Computed values

Cd4AsSe2I in I-42m, v_I⁰ defect, 32-atom simulation cell, with respect to the elemental phases | r2SCAN+D3(BJ)-ATM (remark: doubtful: it includes the strain energy of another functional's geometry) | formation energy E_f 3.51 eV
SrAu2In4 in Cmmm | r²SCAN | L* (CIELAB colour) 90 | CIELAB a* 0.00 | yellowness (b*) 0.00 | chroma (C*_ab) 0.00
C-type scandium oxide, nearest-neighbor N_O–H_i pair | PBE0 | metastable (3+/2+) thermodynamic transition level above the valence band edge 1.74 eV
Y6Au2Zn in Immm | r²SCAN | ΔH_f -0.49 eV atom⁻¹
TlCeF6 in Fm-3m | r²SCAN | site-projected magnetic moment of Tl 0.19 μB | site-projected magnetic moment of Ce 0.29 μB | site-projected magnetic moment of F 0.04 μB
CaCrO(AsO4) in C2/c | r2SCAN+U and HSE06 | wavenumber of the most intense infrared band 624 cm^-1 | absolute infrared intensity of the most intense band 1551 km/mol | total integrated IR intensity 5963 km/mol | highest infrared-active longitudinal optical mode frequency 887 cm^-1
HfTaMnRu in P4mm | r²SCAN | g(E_F) 0.19 per eV per atom
CaH4S2Br2 in C2/m | B3LYP | lowest zone-center optical phonon frequency (negative if imaginary) -279.5 cm^-1
Fe4OF7 in Cm | r2SCAN+U | Weiss temperature -379 K | total magnon bandwidth W_mag 52 meV
Tl3Sm3NpS8 in R-3m | r2SCAN+rVV10 | ΔH_f -1.72 eV atom⁻¹
HgZn4Te4S in I-4 | GGA-PBEsol | volume 27.0 A^3/atom
Fe5CoGa2 in Pbam | r²SCAN | incompressibility 163 GPa
Th2Se5 in Pbcn | r2SCAN with spin–orbit coupling | spin-orbit-induced spin splitting in the valence band 0.00 meV | k-linear spin-splitting coefficient of the valence band 0.00 eV Å | spin splitting of the conduction band 0.00 meV | conduction band spin splitting parameter α_c 0.00 eV Å
1T-zirconium ditelluride | BEEF-vdW | lowest zone-center optical phonon frequency (negative if imaginary) 96.04 cm^-1
Pd2PTe2 in P6_3/mmc | r2SCAN+rVV10 | electric field gradient V_zz at P 3.40 ×10²¹ V/m² | EFG asymmetry (P) 0.00 | electric field gradient V_zz at Te 9.29 ×10²¹ V/m² | EFG asymmetry (Te) 0.00
Cu2CdSnTeSe3 in Cm, Cu vacancy, in the growth that favours it most | r2SCAN+rVV10 with HSE06 band edges | defect formation energy at mid-gap 0.27 eV
cubic double perovskite Ba2ScTaO6 | PET-OMAD-S (machine-learned potential) | polycrystalline longitudinal sound velocity 6.239 km/s | speed of sound (shear waves, polycrystal) 3.627 km/s | Debye temperature Θ_D from the average sound velocity 499.6 K
CsNpCl6 in R-3m | HSE | calculated E_g 2.67 eV
Th3P4-type Sm3S4, (111) surface | r²SCAN | surface energy γ 0.72 J/m^2
GaAl2As3 in Cc, v_As defect, 4a site (0.37, 0.42, 0.12), most favorable growth conditions for the defect | r2SCAN with HSE06 band edges (remark: further charges may be stable) | defect formation energy of the -3 charge state for E_F at the valence band edge 7.95 eV
Ni4InSn2Sb in I4/mmm | MACE-MPA-0 (machine-learned potential) | lowest zone-center optical phonon frequency (negative if imaginary) -99.48 cm^-1
Ca2Pt3O8 in R-3m | r2SCAN with HSE06 band edges | p-type Fermi-level pinning energy relative to the valence band maximum -0.54 eV | n-type pinning energy below the conduction band minimum 0.66 eV
Rb4Ca3Br10 in I4/mmm | r2SCAN+rVV10 | calculated E_g 4.76 eV
YZr3N4 in Cmmm | r²SCAN | ΔH_f -1.94 eV atom⁻¹
half-Heusler ZrNiSb, elements: metals | r²SCAN (remark: another defect is cheaper) | energy cost of the most favourable interchange of two atoms of different species 3.03 eV
ZrSe in P-62m | r²SCAN | calculated E_g 0.00 eV
Sn3GeO5 in P21 | r²SCAN | electric field gradient V_zz at Ge 3.31 ×10²¹ V/m² | EFG asymmetry (Ge) 0.67 | modulus of the germanium nuclear quadrupole coupling e²Qq/h 15.7 MHz | highest NQR transition frequency for Ge 2.52 MHz
TiNi6Zn5 in Cmmm, (100) surface, no spin | r²SCAN | surface energy γ 1.95 J/m^2
sodium thioantimonite (Na3SbS3) in P2_13 | r²SCAN (remark: without LO-TO splitting) | highest optical phonon frequency at Γ 349 cm^-1 [experiment: highest zone-centre phonon 334 cm⁻¹ (powder, FT-Raman)]
Cu2AuGaSe4 in I-42m | HSE (remark: doubtful: it includes the strain energy of another functional's geometry) | ΔH_f -0.28 eV atom⁻¹
GdAg15Hg8CdGe7Te16Se16 in P1 | r2SCAN+rVV10 | shear modulus of elasticity 11 GPa | Young's modulus E 31 GPa
RbLaO2 (0001) [R-3m]/GaSe (0001) [P-6m2] | r2SCAN+rVV10 with HSE06 band edges | hole barrier from the film into the substrate 0.869 eV | electron barrier from the substrate into the film 3.83 eV